DFT results

Experiment gives MgSiO3 (Pbca) at ambient pressure a Grüneisen parameter of 1.05 (single crystal, 295 K). Experiment gives MgSiO3 (R-3) at ambient pressure a linear thermal expansion coefficient of 8.13 10⁻⁶/K (298 to 876 K, X-ray cell volumes) and a heat capacity of 77 J/(mol K) (300 K, smoothed fit to three published calorimetric data sets). Experiment gives MgSiO3 (ilmenite, R-3) at ambient pressure a linear thermal expansion coefficient of 10 10⁻⁶/K (along c, 298 to 876 K). When akimotoite (magnesium metasilicate) (MgSiO3) (R-3, no. 148) (under an applied pressure of 9 GPa) is calculated with PBEsol, the lowest optical phonon at the zone centre (negative if imaginary) is 304.0 cm⁻¹, the mean linear thermal expansion coefficient at 300 K is 5.122 10⁻⁶/K, the thermal expansion coefficient across the c axis at 300 K is 4.519 10⁻⁶/K, the thermal expansion coefficient along the c axis at 300 K is 6.327 10⁻⁶/K, the mean Grüneisen parameter at 300 K is 1.223 and the heat capacity at constant pressure at 300 K is 77.25 J/(mol K).
We ran PBEsol on RhNiAl2 (P4/mmm) and found that its lowest optical phonon at the zone centre (negative if imaginary) is 154.5 cm⁻¹, its mean linear thermal expansion coefficient at 300 K is 10.30 10⁻⁶/K, its mean Grüneisen parameter at 300 K is 1.966, its heat capacity at constant pressure at 300 K is 91.80 J/(mol K) and its entropy at 298.15 K is 103.08 J/(mol K).
We ran PBEsol on perovskite-type YRh3B and found that its lowest optical phonon at the zone centre (negative if imaginary) is 115.3 cm⁻¹, its mean linear thermal expansion coefficient at 300 K is 7.450 10⁻⁶/K, its mean Grüneisen parameter at 300 K is 1.770, its heat capacity at constant pressure at 300 K is 111.50 J/(mol K) and its entropy at 298.15 K is 144.15 J/(mol K).
Experiment gives MgGeO3 (R-3) at ambient pressure a linear thermal expansion coefficient of 7.77 10⁻⁶/K (333 K, X-ray powder diffraction). Experiment gives MgGeO3 (phase not stated) at ambient pressure a standard entropy of 70.5 J/(mol K) (298 K). We ran PBEsol on ilmenite-type magnesium metagermanate (MgGeO3) (R-3, no. 148) (under an applied pressure of 8 GPa) and found that its lowest optical phonon at the zone centre (negative if imaginary) is 206.3 cm⁻¹, its mean linear thermal expansion coefficient at 300 K is 5.821 10⁻⁶/K, its mean Grüneisen parameter at 300 K is 1.204, its heat capacity at constant pressure at 300 K is 87.20 J/(mol K) and its entropy at 298.15 K is 66.65 J/(mol K).
When Ca2Pd2Ag (Immm, no. 71) is calculated with PET-OMAD-S (machine-learned potential), the lowest optical phonon at the zone centre (negative if imaginary) is 64.21 cm⁻¹, the mean linear thermal expansion coefficient at 300 K is 14.27 10⁻⁶/K, the mean Grüneisen parameter at 300 K is 1.540, the heat capacity at constant pressure at 300 K is 122.75 J/(mol K) and the entropy at 298.15 K is 200.90 J/(mol K).
We ran PET-OMAD-S (machine-learned potential) on InBN2 (P-4m2, no. 115) and found that its lowest optical phonon at the zone centre (negative if imaginary) is 252.3 cm⁻¹, its mean linear thermal expansion coefficient at 300 K is 5.852 10⁻⁶/K, its thermal expansion coefficient across the c axis at 300 K is 4.740 10⁻⁶/K, its thermal expansion coefficient along the c axis at 300 K is 8.077 10⁻⁶/K, its mean Grüneisen parameter at 300 K is 1.384 and its heat capacity at constant pressure at 300 K is 64.84 J/(mol K).
We ran PBEsol on MgGeN2 (R3m) and found that its lowest optical phonon at the zone centre (negative if imaginary) is 150.7 cm⁻¹, its mean linear thermal expansion coefficient at 300 K is 5.405 10⁻⁶/K, its thermal expansion coefficient across the c axis at 300 K is 5.978 10⁻⁶/K, its thermal expansion coefficient along the c axis at 300 K is 4.260 10⁻⁶/K, its mean Grüneisen parameter at 300 K is 0.918 and its heat capacity at constant pressure at 300 K is 70.64 J/(mol K).
As measured, Si2N2O (Cmc21) at ambient pressure has a linear thermal expansion coefficient of 2.86 10⁻⁶/K (polycrystal, 100% dense, 293 to 473 K, differential dilatometry). As measured, Si2N2O (sinoite, Cmc21) at ambient pressure has a standard entropy of 45.35 J/(mol K) (298.15 K). When sinoite (disilicon dinitride oxide) (Si2N2O) (under an applied pressure of 8 GPa) is calculated with PBEsol, the lowest optical phonon at the zone centre (negative if imaginary) is 208.1 cm⁻¹, the mean linear thermal expansion coefficient at 300 K is 2.766 10⁻⁶/K, the mean Grüneisen parameter at 300 K is 0.397, the heat capacity at constant pressure at 300 K is 67.70 J/(mol K) and the entropy at 298.15 K is 52.10 J/(mol K).
In the lab, ZrH2 (I4/mmm) shows a linear thermal expansion coefficient of 9.3 10⁻⁶/K (polycrystal, 297 to 573 K, X-ray diffraction), a heat capacity of 31 J/(mol K) (single crystal, 298 K) and a standard entropy of 35 J/(mol K) (single crystal, 298 K). When tetragonal zirconium dihydride (ZrH2) is calculated with PBEsol, the lowest optical phonon at the zone centre (negative if imaginary) is 1069 cm⁻¹, the mean linear thermal expansion coefficient at 300 K is 5.362 10⁻⁶/K, the mean Grüneisen parameter at 300 K is 1.217, the heat capacity at constant pressure at 300 K is 29.679 J/(mol K) and the entropy at 298.15 K is 33.84 J/(mol K).
When CaCd2As2 (P-3m1) is calculated with PBEsol, the lowest optical phonon at the zone centre (negative if imaginary) is 63.69 cm⁻¹, the mean linear thermal expansion coefficient at 300 K is 15.32 10⁻⁶/K, the thermal expansion coefficient across the c axis at 300 K is 12.82 10⁻⁶/K, the thermal expansion coefficient along the c axis at 300 K is 20.33 10⁻⁶/K, the mean Grüneisen parameter at 300 K is 1.494 and the heat capacity at constant pressure at 300 K is 122.90 J/(mol K).
When LuVO4 (I41/amd) is measured, the linear thermal expansion coefficient is 6.34 10⁻⁶/K (zircon, 298 to 1273 K, average over axes, high-temperature XRD). When zircon-type lutetium orthovanadate (LuVO4) is calculated with PBEsol, the lowest optical phonon at the zone centre (negative if imaginary) is 89.90 cm⁻¹, the mean linear thermal expansion coefficient at 300 K is 3.868 10⁻⁶/K, the mean Grüneisen parameter at 300 K is 0.694, the heat capacity at constant pressure at 300 K is 112.20 J/(mol K) and the entropy at 298.15 K is 122.40 J/(mol K).
We ran PET-OMAD-S (machine-learned potential) on HgZnS2 (P3m1) and found that its lowest optical phonon at the zone centre (negative if imaginary) is 40.01 cm⁻¹, its mean linear thermal expansion coefficient at 300 K is 4.136 10⁻⁶/K, its thermal expansion coefficient across the c axis at 300 K is 4.380 10⁻⁶/K, its thermal expansion coefficient along the c axis at 300 K is 3.648 10⁻⁶/K, its mean Grüneisen parameter at 300 K is 0.460 and its heat capacity at constant pressure at 300 K is 92.52 J/(mol K).
In the lab, Y (P63/mmc) shows a linear thermal expansion coefficient of 10.6 10⁻⁶/K (hcp, 298 K), a Grüneisen parameter of 1 (295 K, from tabulated expansion), a heat capacity of 26.5 J/(mol K) (298.15 K, evaluated compilation) and a standard entropy of 44.4 J/(mol K) (α, 298 K). When hexagonal close-packed yttrium (Y) is calculated with PBEsol, the lowest optical phonon at the zone centre (negative if imaginary) is 87.93 cm⁻¹, the mean linear thermal expansion coefficient at 300 K is 7.103 10⁻⁶/K, the mean Grüneisen parameter at 300 K is 0.663, the heat capacity at constant pressure at 300 K is 25.73 J/(mol K) and the entropy at 298.15 K is 44.38 J/(mol K).
We ran PBEsol on cubic lutetium dihydride (LuH2) and found that its lowest optical phonon at the zone centre (negative if imaginary) is 1000 cm⁻¹, its mean linear thermal expansion coefficient at 300 K is 5.862 10⁻⁶/K, its mean Grüneisen parameter at 300 K is 0.993, its heat capacity at constant pressure at 300 K is 32.28 J/(mol K) and its entropy at 298.15 K is 44.28 J/(mol K).
When LaIn3 (Pm-3m) is calculated with PBEsol, the lowest optical phonon at the zone centre (negative if imaginary) is 74.26 cm⁻¹, the mean linear thermal expansion coefficient at 300 K is 16.86 10⁻⁶/K, the mean Grüneisen parameter at 300 K is 1.879, the heat capacity at constant pressure at 300 K is 102.16 J/(mol K) and the entropy at 298.15 K is 187.24 J/(mol K).
We ran PBEsol on AgAl (I4_1/amd, no. 141) and found that its lowest optical phonon at the zone centre (negative if imaginary) is 103.8 cm⁻¹, its mean linear thermal expansion coefficient at 300 K is 20.49 10⁻⁶/K, its thermal expansion coefficient across the c axis at 300 K is 17.43 10⁻⁶/K, its thermal expansion coefficient along the c axis at 300 K is 26.61 10⁻⁶/K, its mean Grüneisen parameter at 300 K is 2.579 and its heat capacity at constant pressure at 300 K is 50.16 J/(mol K).